| crystal | space group | case | experiment | method | remark | volume [Å³/atom] |
|---|---|---|---|---|---|---|
| Al₃AgMg | P2₁/m | - | - | DFT-r2SCAN | - | 18.0 |
| In₆Au₁₂Pd | R3̄ | - | - | DFT-PBEsol | - | 18.7 |
| Al2SnO4 | Ama2 | - | - | DFT-r2SCAN | - | 14.1 |
| FeMnSi | P3m1 | - | - | DFT-r2SCAN | - | 10.7 |
| GaAuScLi | F4̄3m | - | - | PET-MAD-S 1.6 (machine-learned potential) | - | 16.5 |
| KMn2O4 | P-1 | - | - | r2SCAN+U | - | 13.5 |
| AlWO₄ | Immm | - | AlWO4 (C2/m): volume = 9.78 Å³/atom (diffraction) | DFT-r2SCAN | - | 10.2 |
| Al₃Ir₆Y₂B | P6̄m2 | - | - | MACE-MPA-0 (machine-learned potential) | - | 16.6 |
| scandium vanadate (ScVO₄) | P2/c | - | ScVO4 (I41/amd): volume = 11.72 Å³/atom (diffraction) | PET-MAD-S 1.6+D3(BJ) (machine-learned potential) | - | 10.1 |
| AuBa₂ | P3̄m1 | - | - | SevenNet-l3i5 (machine-learned potential) | - | 51.7 |
| C2H6Se6 | P21/c | at 4 GPa | - | rVV10 | - | 14.8 |
| CaYRhPt | F-43m | - | - | DFT-r2SCAN | - | 20.2 |
| DyPbKBr₆ | P3̄1c | - | - | r2SCAN+rVV10 | - | 36.5 |
| InNiIrSc | F4̄3m | - | - | TPSS | - | 16.0 |
| chalcopyrite silver aluminium selenide | - | -0.5% uniaxial deformation along [001] | unstrained AgAlSe2 (I-42d): volume = 23.83 Å³/atom (diffraction) | DFT-PBEsol | - | 24.1 |
| InGa4As2Sb3 | Imm2 | - | - | DFT-HSE06 | - | 27.6 |
| ZrTe₂Br₅ | C2/m | - | - | r2SCAN+rVV10 | - | 34.1 |
| titanium(III) oxyfluoride (TiOF) | P4₁2₁2 | - | - | DFT-PBEsol | - | 11.3 |
| quaternary Heusler CoFeCrGe | F4̄3m | - | - | DFT-PBEsol | - | 11.2 |
| CuBa₂LiP₂ | P6̄m2 | - | - | DFT-r2SCAN | - | 24.4 |
| GaZnCo₂Pt₂Hf₂ | P4̄m2 | under 1.5 GPa | - | DFT-PBEsol | - | 14.7 |
| LiTiVO4 | Imma | - | - | r2SCAN+U | - | 10.5 |
| K₂PdSe₂O₈ | P1̄ | - | - | DFT-r2SCAN | - | 18.4 |
| ScGaInYN4 | Pm | - | - | PET-OMat-S (machine-learned potential) | - | 15.1 |
| Ce₃CaS₄ | Cmmm | - | - | PET-OMat-S (machine-learned potential) | - | 23.2 |
| IrNa₄O₄ | I4/m | - | - | DFT-r2SCAN | - | 13.2 |
| Sr5Ca3Mn5Ti3O24 | P1 | - | - | r2SCAN+U | - | 11.1 |
| Ga₄HgP₄Te | R3m | - | - | DFT-r2SCAN | - | 22.6 |
| AlAgAu₂ | Immm | - | - | SevenNet-0 (machine-learned potential) | - | 17.2 |
| Ag₅Ir₂ | C2/m | - | - | HSEsol+SOC | - | 16.0 |
| CdB2 | P6/mmm | - | - | BEEF-vdW | doubtful: it relaxed to a cell whose proportions differ from the given one's by over 8% | 11.6 |
| Zn₃Mg₂S₅ | R3m | - | - | DFT-PBEsol | - | 20.5 |